r2SCAN+rVV10 run on C2H3CuO2 in P21/m finished: energy offset between the first and second valence bands = 0.00 eV
r2SCAN+U run on Y2MnPdO6 in P21/c finished: manganese site moment = 2.91 μB, palladium site moment = 1.09 μB
r2SCAN+rVV10 run on KHgInCl6 in P-31c finished: zz component of the K electric-field-gradient tensor in its principal axis system = -0.42 ×10²¹ V/m², quadrupole asymmetry parameter for potassium = 0.00, magnitude of the K quadrupole coupling constant = 0.609 MHz, highest zero-field quadrupole resonance frequency of the K nuclei = 0.304 MHz, zz component of the In electric-field-gradient tensor in its principal axis system = -0.38 ×10²¹ V/m², quadrupole asymmetry parameter for indium = 0.00
HSE06 run on K2NaVBr6 in Fm-3m finished: max. abs. magnetic moment per V atom (within atomic spheres) = 1.83 μB
r2SCAN + SOC run on MgAs2 in I4122 finished: undoped electrical conductivity over relaxation time at 600 K = 3e-05 ×10¹⁸ per Ω m s, undoped electrical conductivity over relaxation time at 900 K = 0.0026 ×10¹⁸ per Ω m s
r2SCAN+rVV10 run on BaCuSb in P63/mmc (remark: may be too low, without LO-TO splitting) finished: phonon cut-off frequency ν_max = 175 cm⁻¹
HSE06 run on KAl3SnP4 in P3m1 finished: calculated minimum direct band gap = 2.33 eV
r2SCAN+rVV10 run on SmOBr in P4/nmm, at 300 K finished: frequency at 50% cumulative lattice thermal conductivity for 100 nm grains = 78 cm⁻¹, frequency at 90% cumulative lattice thermal conductivity for 100 nm grains = 419 cm⁻¹
r2SCAN+rVV10 run on CsCoPuSe3 in Cmcm finished: formation enthalpy = -1.34 eV/atom
WC run on RuCu2 in Immm (remark: doubtful: it includes the strain energy of another functional's geometry) finished: formation enthalpy = 0.32 eV/atom
r2SCAN+U run on BaFeO3 in Cmcm finished: bulk modulus B = 93.5 GPa; vs lab value: BaFeO3 (Pm-3m): bulk modulus 120 GPa (powder X-ray diffraction in a diamond-anvil cell to 50 GPa)
r2SCAN with HSE06 band edges run on TiIr3 in contact with AlGaN2 (000-1) (remark: this method failed its lab check) finished: n-type SBH = 1.97 eV, p-type SBH = 2.21 eV